Computed values

1. Ca2MnTiO6 [#14]: r²SCAN+U net spin moment 0.0 μ_B/atom
2. SrRuTeO6 [#149]: r2SCAN net spin moment 0.0 μ_B/atom
3. MgZr3C2 [#194]: r2SCAN net spin moment 0.0 μ_B/atom
4. Tl3Th2PuTe6 [C2/m]: r²SCAN+rVV10 net spin moment 0.6 μ_B/atom
5. Sr2Li2CoO2S2 [#139], +1.5% strain applied along the [001] axis: r²SCAN+SOC net spin moment 0.2 μ_B/atom
6. BiU2N2 [#139]: r2SCAN net spin moment 0.6 μ_B/atom
7. ordered CuIn0.5Ga0.5S2 [#121]: r2SCAN net spin moment 0.0 μ_B/atom
8. Ag3Zn4Ga [#187]: r2SCAN net spin moment 0.0 μ_B/atom
9. NpAl3 [#221]: optPBE-vdW net spin moment 0.0 μ_B/atom
10. FePd4 [#87]: r2SCAN net spin moment 0.9 μ_B/atom
11. LiTlSe [P4/nmm]: r²SCAN+rVV10 net spin moment 0.0 μ_B/atom
12. Mg3Ru2O7 [#12]: r2SCAN (remark: the magnetic order is undecided) net spin moment 0.0 μ_B/atom
13. Rb2Pu3OsO12 [#2]: r²SCAN+U net spin moment 0.0 μ_B/atom
14. Zr3TiN4 [Pm-3m]: r2SCAN net spin moment 0.0 μ_B/atom
15. Cd2EuSb2 [#164]: rMS-RPBEl net spin moment 1.4 μ_B/atom [measured: saturation moment per atom = 1.39 μB (trigonal layered, CaAl2Si2 type, single crystal, 1.8 K, SQUID magnetization)]
16. NbFeRh14 [P4/mmm]: r2SCAN net spin moment 0.0 μ_B/atom